When intermetallic Ir5Ni (P4/mmm) is calculated with SevenNet-0 (machine-learned potential), the lowest optical phonon at the zone centre (negative if imaginary) is 45.26 cm⁻¹.

When intermetallic LaSc5Zn4 (P4/mmm) is calculated with r²SCAN, the electrons per atom (filled shells, La 5d) is 2.7, the band centre from the Fermi level (filled shells, La 5d) is -0.96 eV, the electrons per atom (filled shells, La 4f) is 0.1, the band centre from the Fermi level (filled shells, La 4f) is -0.52 eV, the electrons per atom (filled shells, Sc 3d) is 2.0 and the band centre from the Fermi level (filled shells, Sc 3d) is -1.38 eV.

We ran PET-OMAD-S (machine-learned potential) on Sc4AsSb2Bi (P2/m) and found that its volume is 24 Å³ per atom.

When intermetallic Ca2AgAl (P4/mmm) is calculated with r²SCAN, the interband ε2 (0.5 eV) is 30, the interband ε2 (0.75 eV) is 25, the interband ε2 (1 eV) is 9.3, the interband ε2 (1.25 eV) is 5.2, the interband ε2 (1.5 eV) is 4.6 and the interband ε2 (2 eV) is 8.0.

When intermetallic Ca12Zn5In (Immm) is calculated with r²SCAN, the shear modulus is 15.6 GPa, the Young's modulus is 39.1 GPa, the Poisson ratio is 0.25, the density is 2.74 g/cm³, the hydrostatic bulk modulus is 26.2 GPa and the universal anisotropy index is 0.25.

We ran r²SCAN on intermetallic Ta2NbMn3 (P-3m1) and found that its bulk modulus is 246 GPa.

We ran r²SCAN on intermetallic Y3Sc7 (C2/m) and found that its resistivity times mean free path along worst axis is 48.6 ×10⁻¹⁶ Ω m².

Experiment gives Sr2N (R-3m) a bulk modulus of 33 GPa (synchrotron powder XRD in a diamond-anvil cell at room temperature). We ran r2SCAN+rVV10 on strontium nitride (Sr2N) (R-3m) and found that its bulk modulus is 28 GPa.

We ran r2SCAN+rVV10 on potassium sodium actinium bromide (K2NaAcBr6) (P2_1/c) and found that its calculated least direct gap is 5.22 eV and its calculated band gap with spin-orbit coupling is 5.08 eV.

When hole-type charge carriers in indium aluminum sulfide (InAlS3) (Cmc2_1) is calculated with HSE06 + SOC, the Seebeck coefficient at 900 K (doping 1e+18 per cm³) is 750 μV/K, the Seebeck coefficient at 900 K (doping 1e+19 per cm³) is 552 μV/K, the Seebeck coefficient at 900 K (doping 1e+20 per cm³) is 355 μV/K and the Seebeck coefficient at 900 K (doping 1e+21 per cm³) is 168 μV/K.

When intermetallic LiHfRhPb (F-43m) is calculated with PBEsol+DMFT, the largest lasting moment of a d shell in the paramagnet is 0.040 μB and the largest instantaneous moment of a d shell is 1.184 μB.

We ran GGA-PBEsol on Cd4Zn2Se5Te (P3m1) (at 2 GPa) and found that its lowest optical phonon at the zone centre (negative if imaginary) is 19.72 cm⁻¹.

When a Pt(111) contact to 1L WSSe (S side down) is calculated with r2SCAN+rVV10 with HSE06 band edges (remark: this method failed a lab check: a barrier's change between two contacts, against spectra), the electron barrier is 0.846 eV and the hole barrier is 1.084 eV.

When S on Ta's site in amorphous Ta2O5 (mean over sites) is calculated with HSE (remark: this method failed its lab check; a learned potential made the glass), the effective correlation energy U (charge 0) is -2.60 eV.

When CoSb2-type IrN2 is calculated with DFT-LDA, the volume is 9 Å³ per atom.

We ran GGA-PBEsol on A15 CoV3 and found that its electron-phonon coupling constant λ is 0.294 and its electrons' mean free path at 300 K is 5.162 nm.